Computed values

formula & symmetry & case & functional & remark & result & measured \\
\hline
Ac2N4PuU & P2/m & - & DFT (r2SCAN) & - & unsigned on-site spin magnetic moment (U, w/ SOC) 0.11 μ_B; unsigned on-site spin magnetic moment (Pu, w/ SOC) 4.00 μ_B & - \\
CuNi5Si3 & P63/mcm & - & DFT (r2SCAN) & - & unscreened plasma energy of the conduction electrons 4.93 eV; smallest principal Drude plasma energy ħω_p 4.69 eV; lowest bulk plasmon energy 19.36 eV; plasmonic quality factor −ε1/ε2 at 633 nm 0.05; total solar absorptance of an opaque surface 43 %; T_lum (film thickness 10 nm) 35 % & - \\
orthorhombic BaCO3(001)/hexagonal ZnO(10-10) heterojunction & - & - & r2SCAN+rVV10 with HSE06 band edges & - & valence band offset Ev(BaCO3) − Ev(ZnO) -1.70 eV; conduction band offset Ec(BaCO3) − Ec(ZnO) 2.04 eV & - \\
sinoite (N2OSi2) & - & F dopant on a N site (FN) & r2SCAN with HSE06 band edges & - & unpaired-electron count n_unp at a net charge of +2 0.00; unpaired-electron count n_unp at a net charge of 0 0.00; unpaired-electron count n_unp at a net charge of -1 1; unpaired-electron count n_unp at a net charge of -2 0.00 & - \\
pyrochlore O7Sc2Si2 & - & - & r2SCAN0 & - & theoretical bandgap 6.85 eV & - \\
Ba3Bi2F & Cmcm & - & r2SCAN+rVV10 & - & second-order elastic constant C11 58.1 GPa; second-order elastic constant C12 30.9 GPa; second-order elastic constant C13 17.6 GPa; second-order elastic constant C22 57.6 GPa; second-order elastic constant C23 17.6 GPa; second-order elastic constant C33 58.6 GPa & - \\
BaCu2S2 & I41/amd & - & DFT (r2SCAN) & - & energy above the convex hull 49 meV/atom; cohesive energy 4.23 eV atom⁻¹; ρ 4.36 g/cc & - \\
C5H8Cl3GaN2 & C2/c & - & r2SCAN+rVV10 & - & occupation n_4p per Ga atom 1.0; barycentre of the filled part of the Ga 4p band referenced to the valence band edge Ev -2.86 eV; occupation n_2p per C atom 2.9; barycentre of the filled part of the C 2p band referenced to the valence band edge Ev -4.63 eV; occupation n_3p per Cl atom 5.5; barycentre of the filled part of the Cl 3p band referenced to the valence band edge Ev -1.64 eV & - \\
Ba2CaO8Ta2 & R-3m & - & SevenNet-0 (machine-learned potential) & doubtful: the cell and its end members may not have kept one structure & alloy formation enthalpy from the R-3m parent compounds Ba3Ta2O8 and Ca3Ta2O8 50.41 meV/atom & - \\
Hg2Cd2ZnSe5 & I-4m2 & - & hybrid DFT (HSE06) & - & theoretical bandgap 0.78 eV & - \\
IrTa2Ti & Fm-3m & - & DFT (r2SCAN) & - & ρ 15.45 g/cc; average nearest-neighbour interatomic distance 2.759 angstrom; cell length a 6.373 angstrom; average Ti-site bond length (8 nearest neighbors) 2.759 angstrom & - \\
BaAgSn & Imm2 & - & DFT (PBEsol) & - & min. optical phonon freq. at Γ (imag. as negative) 50.41 1/cm & - \\
LiAlTe2 & I-42d & Te on Al's site, in the growth that favours it most & r2SCAN+rVV10 with HSE06 band edges & - & energy of formation for net charge +3 with the electron chemical potential at the VBM 0.53 eV; energy of formation for net charge +2 with the electron chemical potential at the VBM 0.86 eV; energy of formation for net charge +1 with the electron chemical potential at the VBM 0.60 eV; energy of formation for net charge 0 with the electron chemical potential at the VBM 1.61 eV; energy of formation for net charge -1 with the electron chemical potential at the VBM 3.12 eV; energy of formation for net charge -2 with the electron chemical potential at the VBM 5.55 eV & - \\
AlBaGa2Si & Imm2 & - & DFT (r2SCAN) & - & incompressibility 59 GPa & - \\
ordered Mg0.5Zn0.5S & P-4m2 & interstitial H atom (H_i) & r2SCAN with HSE06 band edges & - & (+/-) thermodynamic transition level above the valence band edge 2.34 eV; (+/-) thermodynamic transition level below the conduction band edge 1.47 eV & - \\
Al2As2Ga4NP3 & Pm & - & PET-MAD-S 1.6 (machine-learned potential) & - & incompressibility 83 GPa & - \\
Ir8K15O30Sc7(201) & C2/m & - & DFT (r2SCAN) & may be polar & γ_surf 1.07 J m⁻² & - \\
GeMoTi2 & P4/mmm & - & DFT (r2SCAN) & - & average imaginary part of the interband relative permittivity (800–2500 nm) 31 & - \\
InPdPt & C2/m & - & DFT (r2SCAN) & - & dNN(Pd–In) 2.74 angstrom; dNN(Pd–Pt) 2.81 angstrom; Pt–Pt nearest-neighbor distance 2.83 angstrom & - \\
B2O6RaTi & R-3m & - & DFT (r2SCAN) & - & dNN(B–O) 1.37 angstrom; dNN(Ti–O) 1.95 angstrom; dNN(Ra–O) 3.01 angstrom & - \\
Ibam V6Si5(010) on Fm-3m NaCl(100) & - & - & r2SCAN+rVV10 & - & shortest interfacial contact distance 2.54 angstrom; interface dipole barrier 1.31 eV & - \\
Ba3CaIr2O9 & P-3m1 & - & DFT (r2SCAN) & - & unsigned on-site spin magnetic moment (Ir, w/ SOC) 0.73 μ_B & - \\
CsGeS5V & P-1 & - & G0W0 from r2SCAN (with r2SCAN's spin-orbit coupling added) & - & theoretical min. direct gap (G0W0, incl. SOC) 1.93 eV; theoretical energy difference between the lowest direct and fundamental quasiparticle gaps (G₀W₀ including spin–orbit coupling) 0.01 eV & - \\
SrSiF6 & R-3 & - & DFT (r2SCAN) & without LO-TO splitting & ω_max(Γ) 715 1/cm & - \\
AlGaN5Sc3 & R3m & +1.5% uniaxial strain along [0001] & DFT (PBEsol) & - & εs 12.2 & - \\
O2Sb2Se3Sr2 & C2/m & - & DFT (r2SCAN) & - & mean atomic volume 24.0 Å3/atom & O2Sb2Se3Sr2 (P21/c): volume = 24.05 Å³/atom (295 K, diffraction) \\
Sr2CuAsP & Pmmn & - & r2SCAN+rVV10 & - & occupation n_3d per Cu atom 9.7; DOS-weighted average of E − EF over occupied Cu 3d states -2.98 eV; occupation n_4s per As atom 1.8; DOS-weighted average of E − EF over occupied As 4s states -9.95 eV; occupation n_4p per As atom 4.6; DOS-weighted average of E − EF over occupied As 4p states -1.64 eV & - \\
Ga3InLa2Zn4 & P-4m2 & - & DFT (r2SCAN) & - & ε′(633 nm) 0.68; absorptive part ε2 of the complex permittivity for 633 nm light 26 & - \\
orthorhombic Nb2C(011) on cubic ScF3(100) & - & - & r2SCAN+rVV10 & this method failed a lab check: work of separation & work of separation W_sep 1.34 J m⁻² & - \\
La2S5Th & Pnma & - & DFT (r2SCAN) & - & energy above the convex hull 0.0 meV/atom; cohesive energy 6.05 eV atom⁻¹; ρ 5.70 g/cc; ΔHf (incl. SOC) -2.481 eV atom⁻¹ & - \\
Br6Na2Os & P21/c & 189Os Mössbauer spectrum & r2SCAN+rVV10 & - & Os IS (vs. 189Ir source) 1.06 mm/s & - \\
NaTlNpBr6 & P-31c & - & r2SCAN+rVV10 & - & effective mass of holes in the a–b plane 2.2 mₑ; effective hole mass along the crystallographic c axis 1.8 mₑ & - \\